LaMg6Ag4 (P-6m2), (30-31) surface by r2SCAN => surface energy γ 0.9 J/m²
Co2FeSi (Fm-3m) by r2SCAN+DMFT at 600 K with a fixed double counting => spectral weight on magnetic ions normalised to the total at the poorer edge of the DMFT energy gap, assigned 0 if there is no gap or a broad band sets it 0.00 %, mean persistent Fe moment (DMFT) 2.47 μB
InVBr3 (Pnma) by r2SCAN+U+rVV10 => energy offset ΔE to the next same-spin valence band 0.00 eV
Br6 In3 K1 Tl2 (C2/m, #12) by r2SCAN+rVV10 => electron effective mass m* 0.49 m_0
Ag2Pb3 (P63/mmc) by LDA => calculated band gap 0.0 eV
CHO (P-1) by HSE06 => calculated band gap 4.4 eV
N1 Sn1 Y2 (P6₃/mmc, #194) by r2SCAN => average atomic basin volume of yttrium from Bader analysis 15.6 Å3, average atomic basin volume of tin from Bader analysis 35.2 Å3, average atomic basin volume of nitrogen from Bader analysis 16.7 Å3
As1 Fe1 S1 (Pmn2₁, #31) by r2SCAN => free-carrier plasma frequency 0.96 eV, Fermi-surface rms average of vF 2.55 ×10⁵ m/s, ρ0λ product 151 ×10⁻¹⁶ Ω m², plasma frequency along the direction where it is lowest 0.67 eV, highest plasma frequency ωp in any direction 1.22 eV, product of resistivity and electron mean free path along the most favourable axis 120 ×10⁻¹⁶ Ω m²
Nb1 S8 W3 (Pm, #6), 2D sheet, thickness of 2 layers by r2SCAN+D3(BJ) => cleavage energy Ecl 0.5 J/m²
Ag1 Al1 S2 (P3m1, #156), bismuth-on-sulfur substitution (4-fold site), Bi doping level: 5.56% by r2SCAN+D3(BJ) (remark: doubtful: the moment doesn't fit the electron count, so bands are partly filled on this k-mesh) => net spin magnetization integrated over the cell 0.778 μB, highest spin moment of any atom 0.169 μB
2H-Ag by r2SCAN => modulus of rigidity (G) 29.8 GPa, modulus of elasticity in tension 81.7 GPa, Poisson ratio (ν) 0.37, crystallographic density Dx 10.3 g/cc, bulk modulus under hydrostatic loading 103 GPa, A^U 0.24 [measured: Ag (Fm-3m): Poisson's ratio = 0.367 (isotropic), density = 10.49 g/cm³ (at STP), bulk modulus = 101.2 GPa (single crystal, from literature single-crystal elastic constants); Ag (fcc, Fm-3m): shear modulus = 29 GPa, Young's modulus = 76 GPa (293 K)]
Tl3NbS4 (I-43m) by r2SCAN and r2SCAN+rVV10 (remark: signs depend on the cell's orientation) => electronic term of the EO tensor element r41 -1.07 pm/V
Mo1 P2 (Cmc2₁, #36), -1.5% [100] uniaxial strain by PBEsol+DMFT => largest long-lived d-shell local moment in the paramagnetic state 0.000 μB, largest equal-time local magnetic moment of any d shell 1.702 μB, ratio of the quasiparticle effective mass to the band mass 1.080
Ag4GaAl8 (Pm) by r2SCAN (remark: metallic, and in good metals electrons carry most of the heat) => speed of sound (longitudinal) 4.55 km/s, shear sound velocity 2.02 km/s, mean sound speed 2.28 km/s, ΘD 264 K, theoretical minimum κL 0.72 W/(m·K)
S1 Sc2 Y1 (R3m, #160) by r2SCAN => free-carrier plasma frequency 1.86 eV, Fermi-surface rms average of vF 2.76 ×10⁵ m/s, ρ0λ product 40.7 ×10⁻¹⁶ Ω m², plasma frequency along the direction where it is lowest 1.61 eV, highest plasma frequency ωp in any direction 1.97 eV, product of resistivity and electron mean free path along the most favourable axis 35.9 ×10⁻¹⁶ Ω m²
Tb3Cu3Sb4 (I-43d), interstitial Tb by r2SCAN with HSE06 band edges (remark: 4f levels left out) => (+3/+2) triple donor level above the valence band 0.43 eV, (+3/+2) triple donor level below the conduction band 0.15 eV
Br2 Cl2 Cs2 Sn1 (I4/mmm, #139) by r2SCAN+rVV10 => electric field gradient (EFG) Vzz at cesium nuclei -1.20 ×10²¹ V/m², cesium electric field gradient (EFG) asymmetry parameter 0.00, magnitude of the Cs quadrupole coupling constant 0.100 MHz, position of the highest-frequency peak in the cesium NQR spectrum 0.021 MHz, electric field gradient (EFG) Vzz at tin nuclei -1.72 ×10²¹ V/m², tin electric field gradient (EFG) asymmetry parameter 0.00
N1 O1 Pa1 (Pnma, #62) by HSE06 => calculated smallest direct band-gap energy Eg,dir 3.39 eV, calculated Eg (with SOC) 3.13 eV, calculated lowest direct energy gap with spin–orbit effects 3.34 eV
K3 Na1 O8 Te2 (P-3m1, #164) by r2SCAN => electron effective mass m* 0.60 m_0
Cs2Np2(PO4)F7 (P21/c) by r2SCAN => Np-projected spin moment magnitude from a calculation with spin-orbit coupling 2.46 μB, total spin magnetic moment with spin-orbit coupling 5.74 μB per formula unit
Cs2NaGdAt6 (Fm-3m) by r2SCAN+rVV10 => atomic volume 49 Å3/atom
Ag1 O4 P1 Zn1 (P2₁/c, #14), neutral phosphorus vacancy, under phosphorus-rich conditions by r2SCAN => formation enthalpy 12.4 eV
GeAsTe (Pnna) by r2SCAN+rVV10 => energy above hull (E_hull) 13 meV atom⁻¹, atomization energy per atom 3.25 eV/atom, crystallographic density Dx 5.17 g/cc, E_form (SOC) -0.037 eV/atom
MnAc2O4 (I4/mmm) by r2SCAN+SOC => density of electronic states g(E) within roughly 0.2 eV on either side of the Fermi level 0.136 states/eV per atom, highest spin moment of any atom 4.170 μB, max. abs. orbital moment on a single atom 0.002 μB
Zn3AsP (P21/m) by r2SCAN => phosphorus 3p occupation number per atom 4.6, VBM-referenced center of mass of the occupied P 3p partial DOS -3.40 eV
Cs2 F12 Ga3 Tl1 (R-3m, #166) by r2SCAN => electron effective mass m* 1.50 m_0
Al1 Fe2 Rh2 Si1 Ti2 (P-4m2, #115) by PET-OMat-S (machine-learned potential) => E_form -0.8 eV/atom
Mn1 Se3 Y1 (Pnma, #62) by HSE06 => calculated band gap 0.0 eV
Mn3 Si1 Ti2 (P6₃/mmc, #194) by r2SCAN => crystallographic density Dx 5.92 g/cc, atomization energy per atom 4.33 eV/atom, density of states at the Fermi energy 0.60 per eV per atom
SiO2 (I-42d), P on Si's site by HSE06 => (+1/-1) transition level above the valence band 6.35 eV, (+1/-1) transition level below the conduction band 1.36 eV
a-In₀.₆₉Ga₀.₂₁Al₀.₁Ox by r2SCAN+rVV10 (remark: a learned potential made the glass) => site-averaged Al Born charge 2.76 e, site-averaged Ga Born charge 2.92 e, site-averaged In Born charge 3.24 e, site-averaged O Born charge -2.08 e
Mo1 W1 (C2/m, #12) by r2SCAN => unscreened intraband plasma energy 7.60 eV, lowest volume plasmon energy Ep 10.79 eV, solar absorptance of an opaque sample 36 %, daylight transmission at 10 nm thickness 15 %, spectral extent of optical hyperbolicity 0.00 eV, interband ε2 averaged over 800–2500 nm 21